First-principles data

Q: What does r2SCAN+rVV10 give for Bi₄Ca₃Sr₂ (P2₁/c)?
A: The nearest-neighbour Bi–Bi distance is 3.07 Å, the d_NN(Ca–Bi) is 3.13 Å and the d_NN(Sr–Bi) is 3.35 Å.

Q: What does r²SCAN give for Er₂BaSi₃O₁₀ (P2₁/m)?
A: The volume per atom is 13.3 Å³/atom.
Experiment gives it a volume of 13.44 Å³/atom (diffraction).

Task: estimate the r²SCAN result for La5Co19 (R-3m).
Answer: worst-axis ρ_0λ 35.2 ×10⁻¹⁶ Ω m² and current spin polarisation P 39 %

Task: estimate the r²SCAN result for Cr₄MoNb (F-43m).
Answer: mean net atomic charge of Nb from Bader analysis 0.88 e, mean net atomic charge of Mo from Bader analysis -0.04 e and mean net atomic charge of Cr from Bader analysis -0.21 e

Task: estimate the r2SCAN+rVV10 result for CuRe₂N₄H₁₂O₈ (P-1).
Answer: d_NN(N–H) 1.02 Å, d_NN(Re–O) 1.72 Å and d_NN(Cu–N) 2.02 Å

Q: What does r2SCAN shifted to the HSE06 gap give for ZnBa₂SbO₆ (R-3m)?
A: The computed onset–gap separation (E_onset − E_gap) is 0.09 eV, the absorption threshold for vertical transitions at α = 10 μm⁻¹ is 1.15 eV, the coefficient of direct absorption for 589 nm light is 11 per μm and the ideal PCE at 0.5 μm absorber thickness (direct transitions only) is 28.2 %.

Task: estimate the r2SCAN+rVV10 result for CrCs₄S₄ (P4₂/nmc).
Answer: volume per atom 35.5 Å³/atom

Q: What does PBEsol give for Al3GaO4 (P1)?
A: The static relative permittivity is 7.3.